First-principles data

According to r²SCAN+rVV10, Pm-3m ErMg(110) on P-4m2 CdZnTe2(100) [zincblende (110)] has a shortest interatomic distance across the interface of 2.74 Å and a dipole potential step across the interface of -0.26 eV.
At the DFT (r2SCAN) level, VMnIrAl [#216] shows an ε$_1$ at 633 nm of 30 and an imaginary part of the relative permittivity at 633 nm of 54.
According to DFT (r2SCAN), Mg3Cd(CO3)4 [R32] has an energy above the ground-state hull of 13 meV atom⁻¹, an E$_{coh}$ of 5.56 eV per atom and a crystal density of 3.53 g cm⁻³.
At the DFT (r2SCAN) level, Ca$_2$Rh$_3$Cu [#166] shows a plasma frequency of 3.49 eV, a square root of the mean-square Fermi velocity of 3.49 ×10⁵ m/s, an interconnect figure of merit ρλ of 16.3 ×10⁻¹⁶ Ω m², a plasma frequency along the direction where it is lowest of 1.33 eV, a highest plasma frequency ω$_p$ in any direction of 4.17 eV and a product of resistivity and electron mean free path along the most favourable axis of 11.7 ×10⁻¹⁶ Ω m².
At the r²SCAN+SOC level, KBiS2 [R-3m] (remark: The undoped crystal's own electrons and holes change the coefficient by 10 μV/K or more up to 10¹⁸ per cm³ at 900 K, and the second set's often at heavier doping and lower temperature too. Those values hang on the gap, and on giving electrons and holes the same relaxation time. r2SCAN usually makes a gap too narrow. HSE06 gives these bands a gap of 1.54 eV) shows a S (undoped, 900 K) of -415 μV/K.
At the DFT (r2SCAN) level, Cs$_2$PtH$_6$ [#225] shows a per-atom electron population of the occupied Cs(5p) states of 6.0, an occupied Cs 5p band center relative to the valence band maximum of -6.66 eV, a per-atom electron population of the occupied Pt(5d) states of 8.8, an occupied Pt 5d band center relative to the valence band maximum of -1.67 eV, a per-atom electron population of the occupied H(1s) states of 1.3 and an occupied H 1s band center relative to the valence band maximum of -1.32 eV.
According to DFT (r2SCAN), Fe$_4$Al$_{13}$ [#12] has a Fe 3d PDOS at E$_F$ (states/eV/Fe atom) of 0.65 and an Al 3p PDOS at E$_F$ (states/eV/Al atom) of 0.12.
At the DFT (r2SCAN) level, the 193Ir Mössbauer effect in Y$_3$Ir$_2$ [#148] shows an iridium isomer shift referenced to metallic iridium of 2.33 mm/s.
According to DFT (r2SCAN), HfZrIrGa$_3$ [#160] has an electronic density of states near the Fermi level (within about 0.4 eV) of 0.559 states/eV per atom and an energy of mixing ΔE$_{mix}$ (reference states: Hf$_2$IrGa$_3$ and Zr$_2$IrGa$_3$, both in space group R-3m) of 1.236 meV atom⁻¹.
According to AM05, antifluorite K$_2$O has a mean atomic volume of 22 Å³ per atom. Experiment gives it a volume of 22.22 Å³/atom (diffraction).
According to G0W0+BSE, wolframite-type ScTaO4 [P2/c] (-1% uniaxial strain along [010]) has a ground-state direct-exciton binding energy of 0.690 eV and a 589 nm refractive index with excitonic contributions included of 2.204.
According to DFT (r2SCAN), Tl$_5$NpO$_6$ [#12] has a per-atom electron population of the occupied Tl(6s) states of 1.7, an occupied Tl 6s band center relative to the valence band maximum of -3.47 eV, a per-atom electron population of the occupied Tl(6p) states of 0.7, an occupied Tl 6p band center relative to the valence band maximum of -3.11 eV, a per-atom electron population of the occupied Np(6d) states of 1.8 and an occupied Np 6d band center relative to the valence band maximum of -3.97 eV.
According to DFT (PBEsol), the (110) face of Zr$_5$Ru$_4$Cu [#123] (9.1-Å-thick slab) has an electronic density of states near the Fermi level (within about 0.2 eV) of 0.811 states/eV per atom.
According to DFT (r2SCAN), KLiPbF$_6$ [#163] has an electric field gradient V$_{zz}$ at K of -1.24 ×10²¹ V/m², a K quadrupolar asymmetry parameter η$_Q$ of 0.00, an abs(C$_Q$) for K of 1.81 MHz, a highest NQR transition frequency for K of 0.905 MHz, an electric field gradient V$_{zz}$ at Li of -0.046 ×10²¹ V/m² and a Li quadrupolar asymmetry parameter η$_Q$ of 0.00.
At the r²SCAN+rVV10 level, Pm-3m CoGa(110) on Pca21 HfO2(110) shows a shortest interatomic distance across the interface of 1.93 Å and a dipole potential step across the interface of 1.33 eV.
According to DFT (r2SCAN), YTaIr [#74] has an interband contribution to ε$_2$ at 0.5 eV of 40, an interband contribution to ε$_2$ at 0.75 eV of 37, an interband contribution to ε$_2$ at 1 eV of 31, an interband contribution to ε$_2$ at 1.25 eV of 29, an interband contribution to ε$_2$ at 1.5 eV of 27 and an interband contribution to ε$_2$ at 2 eV of 22.
According to r²SCAN+SOC, HfTi5C4 [P3m1] (at 8 GPa) has a mean atomic volume of 12 Å³ per atom.
According to DFT (PBEsol), LiKSSe4 [I-4] has an enthalpy of formation of -0.3 eV per atom.
According to DFT (r2SCAN), TbScSe$_2$ [#227] (remark: 4f levels left out) has a calculated energy gap of 0.0 eV.
According to r²SCAN+rVV10, U$_3$HfSb$_5$ [#193] has a modulus of the U atomic spin moment with SO coupling of 2.39 Bohr magnetons.
At the SCAN+rVV10 level, ZrSe2 [Cmc21] shows a mean atomic volume of 26 Å³ per atom.
According to r²SCAN shifted to the HSE06 gap+SOC, NaPb$_2$AcS$_4$ [#139] has a long-wavelength index of refraction of 3.26, an optical permittivity ε$_{opt}$ of 10.6, a n(589 nm) of 3.54, a long-wavelength Δn of 0.060, an optical birefringence at 589 nm of 0.098 and a threshold energy for direct absorption of 1 per micrometer of 0.74 eV.
According to DFT (r2SCAN), Ba2Pt4CuSn3 [P-4m2] has a DOS at the Fermi level of 0.50 per eV per atom.
According to r²SCAN+rVV10 and r²SCAN, AgMgInSe$_3$ [#8] has a k²_max (thickness-shear mode) of 3.9 %, a maximum e$_{31}$,f of a clamped film of 0.28 C/m² and a maximum harvesting FOM (e$_{31}$,f)²/(ε_0ε_r) of 1.0 GPa.